Simulation summary

orthorhombic Ga1 S4 Y6 (Cmcm, No. 63); DFT-r2SCAN; volume-normalised absorption cross-section of a small spherical particle in water over 400–700 nm: 33 μm²/μm³; volume-normalised absorption cross-section of a small spherical particle in water over 700–1350 nm: 7.9 μm²/μm³
Sn3SiS6 (R3); r2SCAN+rVV10 (remark: doubtful: it relaxed to a cell whose proportions differ from the given one's by over 8%); effective mass of electrons: 0.69 mₑ
Mo2Ge3 (C2/m), neutral Ge vacancy (site 3 of 3), 30-atom cell; DFT-r2SCAN; average nearest-neighbor outward relaxation at the defect site: 0.098 Å; largest displacement of a host atom: 0.259 Å
kawazulite (Bi2Te2Se), +3% uniaxial strain along [1-100], other dimensions held; r2SCAN+D3(BJ); energy relative to the unstrained structure: 6.683 meV/atom; uniaxial stress (+ tensile, − compressive): 2.116 GPa
Ti5Ta2Nb2 (P-1); DFT-r2SCAN; Ti 3d contribution to N(EF) in states per eV per Ti atom: 1.26; Ta 5d contribution to N(EF) in states per eV per Ta atom: 0.84; Nb 4d contribution to N(EF) in states per eV per Nb atom: 0.89
monoclinic Ba1 F6 Sb1 (C2/m, No. 12); DFT-HSE06; calculated direct band gap: 1.67 eV; calculated band-gap energy (incl. SOC): 1.67 eV
Ta5Mo3 (P4/mmm); PET-OMat-S (machine-learned potential); volume: 17.2 Å3/atom
triclinic Cu2 Fe3 O24 P6 V1 (P1, No. 1); r2SCAN+U; bulk-to-shear modulus ratio: 2.68; longitudinal elastic wave velocity (vl): 7.30 km s⁻¹; transverse elastic wave velocity vt: 3.64 km s⁻¹; average sound velocity: 4.09 km s⁻¹; Debye temp.: 533 K; κ_min: 1.6 W m-1 K-1
monoclinic Bi2 Mg1 O4 (C2/m, No. 12); DFT-r2SCAN; effective mass of electrons: 0.48 mₑ
orthorhombic Au9 Ni4 Zr11 (Cmmm, No. 65); DFT-r2SCAN; Fermi-level density of states g(EF) in the presence of SOC: 0.48 per eV per atom
a-(SiO2)0.655(SrO)0.215(B2O3)0.102(Al2O3)0.028; r2SCAN with HSE06's shift (remark: a learned potential made the glass); calculated optical band gap (Tauc): 6.834 eV; n (λ = 633 nm): 1.546
cubic Po1 Yb1 (Fm-3m, No. 225), (110) surface plane, Po1 Yb1-terminated, with Po1 Yb1 beneath; r2SCAN+rVV10; Yb surface-atom displacement along the outward normal, referenced to the slab center: -0.22 Å; Po surface-atom displacement along the outward normal, referenced to the slab center: 0.16 Å
orthorhombic Ag1 Fe1 O6 Se2 (Pna21, No. 33); r2SCAN+U; volume: 14.1 Å3/atom [observed: volume = 13.95 Å³/atom (diffraction)]
YRe2SiC (Pnma); DFT-PBEsol; elastic shear modulus: 92 GPa; Young's modulus E: 242 GPa
YCo2GaC (Cmcm); DFT-r2SCAN; volume: 13.7 Å3/atom
orthorhombic Cs1 Tl1 (Fddd, No. 70); DFT-r2SCAN; Cs 5p PDOS per atom integrated over occupied states: 5.9; occupied Cs 5p band centre relative to the VBM: -10.49 eV; Tl 6s PDOS per atom integrated over occupied states: 1.6; occupied Tl 6s band centre relative to the VBM: -5.59 eV; Tl 6p PDOS per atom integrated over occupied states: 2.1; occupied Tl 6p band centre relative to the VBM: -1.31 eV